Computed values

## SrSnO₃ (Imma, #74), strained +2.25% in shear between [010] and [100]
PBEsol results
calculated electronic band gap: 1.91 eV
experiment: unstrained SrSnO3 (orthorhombic perovskite, Pnma): band gap 4.27 eV (indirect)

## Cs₂H₄AsPO₈ (C2, #5)
DD-PBE0 results
calculated electronic band gap: 8.71 eV

## Cs₂ReCl₆ (Fm3̄m, #225)
HSE06 results
calculated electronic band gap: 2.96 eV

## ZrNbTa₂Ge₂ (P4mm, #99)
HSE06 results
calculated electronic band gap: 0.00 eV

## MnTiO₃-I, at the r2SCAN+U geometry
PBE0 results
calculated electronic band gap: 4.34 eV

## MgSrCu₂ (P6₃/mmc, #194)
LDA results
calculated electronic band gap: 0.00 eV

## ZnAl₁₀O₁₆ (R3m, #160)
HSE06 results
calculated electronic band gap: 6.41 eV

## ScAl6GaN8 (P3m1), +2.4% uniaxial strain along [0001]
DD-RSH-CAM results
calculated electronic band gap: 4.56 eV

## Hf₅Co (Cmmm, #65)
PBEsol results
calculated electronic band gap: 0.00 eV

## CaAl2Si2-type BaCd₂As₂
HSE06 results
calculated electronic band gap: 0.98 eV
experiment: band gap 0.73 eV (powder, photoluminescence)

## MoBr₃ (P6₃/mcm, #193)
HSE06 results
calculated electronic band gap: 3.12 eV

## Y₁₁W₁₂SbO₄₈ (Cm, #8)
r²SCAN+U results
calculated electronic band gap: 1.59 eV

## MgZrIrTl (F4̄3m, #216), keeping the MgZrIrAl lattice
r2SCAN results
calculated electronic band gap: 1.00 eV

## RbCuAuSe₂ (Cmme, #67)
HSE06 results
calculated electronic band gap: 0.00 eV

## LuMoO₄Cl (P1̄, #2)
B3LYP results
calculated electronic band gap: 4.47 eV

## C₁₆H₄Cl₄N₄ (P1̄, #2), under an applied pressure of 4 GPa
r²SCAN+D3(BJ)-ATM results
calculated electronic band gap: 1.59 eV

## B3 AlSb, +1.5% (110) biaxial strain
HSE06 results
calculated electronic band gap: 1.66 eV
experiment: unstrained AlSb (zincblende, F-43m): band gap 1.6 eV (0 K)

## C₉H₁₀ (P2₁/c, #14)
r²SCAN+rVV10 results
calculated electronic band gap: 3.30 eV

## Sc4PtNi2Au (R-3m)
HSE06 results
calculated electronic band gap: 0.00 eV

## Ti2NbCu2Zn5 (P4/mbm)
r2SCAN results
calculated electronic band gap: 0.00 eV

## Sc₆ZnP₂ (P6̄2m, #189)
r2SCAN results
calculated electronic band gap: 0.00 eV

## Cs₂KTlO₃ (C2/m, #12)
HSE06 results
calculated electronic band gap: 2.99 eV

## AlSi (P2₁/m, #11)
r²SCAN-L results
calculated electronic band gap: 0.00 eV

## Ga₄P₃Sb (I4̄2m, #121)
HLE17 results
calculated electronic band gap: 1.25 eV

## Sc₃As₂S (P3̄m1, #164)
LDA+SOC results
calculated electronic band gap: 0.00 eV

## La₃ONSe₂ (C2/m, #12)
HSE06 results
calculated electronic band gap: 2.69 eV

## Na₃LiP₂O₇ (C222₁, #20)
r²SCAN+rVV10 results
calculated electronic band gap: 5.87 eV

## Al₂Si₂O₇ (C2/c, #15)
HSE06 results
calculated electronic band gap: 7.19 eV

## NaTlCoCl4 (P21/m)
r²SCAN+U+rVV10 results
calculated electronic band gap: 3.41 eV

## K₄Pd₂S₅O (Cm, #8)
GW (G0W0@r²SCAN) results
calculated electronic band gap: 1.50 eV

## PbCdF₄ (P4/mmm, #123), under an applied pressure of 15 GPa
M06-HF results
calculated electronic band gap: 11.81 eV

## Na₃La₂ScSe₆ (C2/m, #12)
r²SCAN+rVV10 results
calculated electronic band gap: 2.21 eV